r2SCAN+rVV10 gives C10H20Cl2N4Pd in P2_1/c, monoclinic an atomic volume of 9.1 A^3/atom. LAK gives rutile HfO2 in P42/mnm an atomic volume of 12.6 A^3/atom. In experiments on HfO2 (P21/c), the volume is 11.53 Å³/atom (diffraction). DFT (LDA) gives 3R-tantalum(IV) selenide (6 GPa) an atomic volume of 19.0 A^3/atom. Measurements on TaSe2 (P63/mmc) at ambient pressure find a volume of 21.67 Å³/atom (diffraction). DFT-r2SCAN gives VNi4S4 in I-42m, tetragonal an atomic volume of 15.1 A^3/atom. r2SCAN+rVV10 predicts that zirconium dinitrate oxide in R-3, rhombohedral has an atomic volume of 14.1 A^3/atom. r2SCAN+U predicts that RbMn3FeO8 in Cm, monoclinic has an atomic volume of 11.0 A^3/atom. DFT-r2SCAN gives Pd5BiTe in P4/mmm, tetragonal an atomic volume of 18.4 A^3/atom. r2SCAN+rVV10 predicts that SrPdSb in P-6m2 has an atomic volume of 26.8 A^3/atom. PET-OMat-S (machine-learned potential) gives In4Ga3P3As4 in R3m, rhombohedral (-3% [0001] uniaxial strain) an atomic volume of 25.4 A^3/atom. PET-OMAD-S (machine-learned potential) predicts that Sn5Si2C in P3m1, trigonal (2 GPa) has an atomic volume of 24.8 A^3/atom. r2SCAN+rVV10 gives C8H6N2O3S in P2_12_12_1, orthorhombic an atomic volume of 10.3 A^3/atom. r2SCAN+U predicts that Cs3MoO4 in Pnma, orthorhombic has an atomic volume of 24.6 A^3/atom. r2SCAN+U+rVV10 gives K2AgVCl6 in C2/m, monoclinic an atomic volume of 25.5 A^3/atom. DFT (LDA) predicts that WGeSi in Cmmm, orthorhombic has an atomic volume of 13.9 A^3/atom. DFT-r2SCAN gives Y6MgSi2Se14 in P3, trigonal an atomic volume of 24.1 A^3/atom. r2SCAN+rVV10 predicts that Tl2TbHoS4 in P2/m, monoclinic has an atomic volume of 25.6 A^3/atom. DFT-r2SCAN gives Cu2AlBSe4 in I-4, tetragonal an atomic volume of 19.2 A^3/atom. MACE-MPA-0 (machine-learned potential) predicts that Cs2AuAs in Cmcm (at 2 GPa) has an atomic volume of 34.5 A^3/atom. DFT-r2SCAN gives V4N in P3_121, trigonal an atomic volume of 11.7 A^3/atom. DFT-r2SCAN gives Fe2Ta11Se8 in Pnnm, orthorhombic an atomic volume of 19.5 A^3/atom. r2SCANh predicts that CdGa26P26S in R3m, rhombohedral has an atomic volume of 20.3 A^3/atom. DFT-r2SCAN predicts that Zr3TiCo4Ge4 in Pm, monoclinic (+1.6% [100] uniaxial strain) has an atomic volume of 15.0 A^3/atom. r2SCAN+rVV10 gives Y4Te3Se4 in C2/m an atomic volume of 29.6 A^3/atom. optB88-vdW gives TiAl7 in Fm-3m, cubic an atomic volume of 16.3 A^3/atom.